Simulation summary

LaYZn₂As₂O₂ [P4mm], valence-band holes by HSE06 with spin–orbit coupling -> Seebeck coefficient at 300 K (doping 1e+18 per cm³) 456 μV/K, Seebeck coefficient at 300 K (doping 1e+19 per cm³) 274 μV/K, Seebeck coefficient at 300 K (doping 1e+20 per cm³) 148 μV/K, Seebeck coefficient at 300 K (doping 1e+21 per cm³) 49 μV/K
Ca2YZn3 [P4/mmm] by r2SCAN (remark: metallic, and in good metals electrons carry most of the heat) -> electronic thermal conductivity by Wiedemann Franz at 300 K 27 W/(m K), bulk over shear modulus 1.56, longitudinal sound speed 4.39 km/s, transverse sound speed 2.58 km/s, mean sound speed 2.86 km/s, Debye temperature 296 K, minimum lattice thermal conductivity 0.64 W/(m K)
LaOSe [Cmce] by r2SCAN (remark: without LO-TO splitting) -> highest zone-center phonon frequency 478 cm-1
NbPd₂Au [Pmmn] by r2SCAN -> states at the Fermi level 0.61 per eV per atom
Sr₃In₂P₄ [Pnnm], dysprosium substituting for strontium (Dy_Sr), Wyckoff site 2a, (x, y, z) = (0, 0, 0), atomic chemical potentials minimizing the defect formation energy by r2SCAN+rVV10 with HSE06 band edges -> formation energy with Fermi level in mid gap 0.44 eV
Y₃Cu₃Ga₈ [C2/m] by r2SCAN -> plasma frequency 3.64 eV, rms Fermi velocity 5.04 ×10⁵ m/s, resistivity times mean free path 20.6 ×10⁻¹⁶ Ω m², lowest plasma frequency 3.05 eV, highest plasma frequency 4.21 eV, resistivity times mean free path along best axis 16.1 ×10⁻¹⁶ Ω m²
Bi₂Te₂O₅(TeO₃)₂ [P2₁/c], bismuth interstitial (Biᵢ), optimal growth conditions for forming the defect by r2SCAN with HSE06 band edges (remark: further charges may be stable) -> formation energy with Fermi level at valence band top (charge +5) -4.30 eV, formation energy with Fermi level at valence band top (charge +4) -3.45 eV, formation energy with Fermi level at valence band top (charge +3) -2.50 eV, formation energy with Fermi level at valence band top (charge +2) 0.20 eV, formation energy with Fermi level at valence band top (charge 0) 4.30 eV
Pd₂CuGa₆ [P-3m1] by r2SCAN -> shear modulus 26.4 GPa, Young's modulus 73.1 GPa, Poisson ratio 0.38, density 7.63 g/cm³, hydrostatic bulk modulus 104 GPa, universal anisotropy index 0.60
CaMn(SeO₄)₂ [R-3] by r2SCAN+U -> electron mass (in the ab plane) 0.45 m_e, electron mass (along c) 0.55 m_e
PrN(100) [Fm-3m]/CaAgAs(10-10) [P-62m] stack by r2SCAN+rVV10 -> work of separation 1.26 J/m², shortest distance across 2.20 Å, interface dipole -1.41 eV
P42/mnm MgSb2O6(001) on C2/c BiVO4(11-1) by r2SCAN+rVV10 -> work of separation 1.02 J/m², shortest distance across 1.99 Å, interface dipole 1.46 eV
Pr₂Br₅ [P2₁/m] by r2SCAN+rVV10 (remark: 4f levels left out) -> energy above hull 0.0 meV/atom, density 5.19 g/cm³, net moment without 4f moments 0.00 μB per formula unit
C10H7F3N2O2S [P-1] by r2SCAN+rVV10 -> mean Bader charge (C) 0.26 e, mean Bader charge (H) 0.12 e, mean Bader charge (O) -1.38 e, mean Bader charge (N) -1.00 e, mean Bader charge (S) 3.29 e, mean Bader charge (F) -0.68 e
FeIr₂ [P-3m1] by r2SCAN -> log moment slope with log volume 1.16, hydrostatic bulk modulus 284 GPa
wurtzite CdSe [P6₃mc], [1-100] axis strained by +2%, remaining dimensions unchanged by bond-order (force field) -> energy relative to the unstrained cell 2.724 meV/atom, uniaxial stress, positive in tension 1.569 GPa
GaAlAsSb [P3m1], at 2 GPa by PBEsol -> lowest optical phonon at the zone centre (negative if imaginary) 42.49 cm⁻¹, mean lattice thermal conductivity at 300 K 24.17 W/(m K), lattice thermal conductivity across the c axis at 300 K 26.55 W/(m K), lattice thermal conductivity along the c axis at 300 K 19.41 W/(m K), mean lattice thermal conductivity at 300 K with a single isotope of each element 24.62 W/(m K)
RbLiSbCl6 [P312] by r2SCAN+rVV10 -> sizes of spin moments (with spin-orbit coupling, Sb) 0.19 μB
BiO(IO3) [Pca21], on the r2SCAN+rVV10 structure by DD-r2SCANH with spin-orbit coupling -> theoretical least direct gap 4.09 eV
Bi4In2S9 [P-3c1], Bi vacancy, site 4d at 1/3 2/3 0.02, in the growth that favours it most by r2SCAN+rVV10 with HSE06 band edges (remark: further charges may be stable) -> formation energy with Fermi level at valence band top (charge +1) 1.04 eV, formation energy with Fermi level at valence band top (charge -1) 1.64 eV, formation energy with Fermi level at valence band top (charge -3) 2.34 eV
InVO4 [Cmcm] by r2SCAN (remark: without LO-TO splitting) -> highest zone-center phonon frequency 943 cm-1; vs experiment: highest zone-centre phonon = 918 cm⁻¹ (Raman)
AgCuGa₂Se₄ [I-4], vacancy on the selenium sublattice (V_Se) by r2SCAN with HSE06 band edges -> transition level above valence band (+2/0) 0.19 eV, transition level below conduction band (+2/0) 1.11 eV, transition level above valence band (0/-1) 1.19 eV, transition level below conduction band (0/-1) 0.11 eV
Tl2RuBr2F4 [P-1] by r2SCAN -> energy above hull 0.0 meV/atom, cohesive energy 3.46 eV/atom, density 5.75 g/cm³, formation energy with spin-orbit coupling -1.571 eV/atom
Na₂ZrSiO₅ [P2₁/c] by r2SCAN -> formation energy -2.96 eV/atom
Ba8As2P3 [Cmmm] by r2SCAN+rVV10 -> resistivity times mean free path along worst axis 173 ×10⁻¹⁶ Ω m², spin polarisation of current 87 %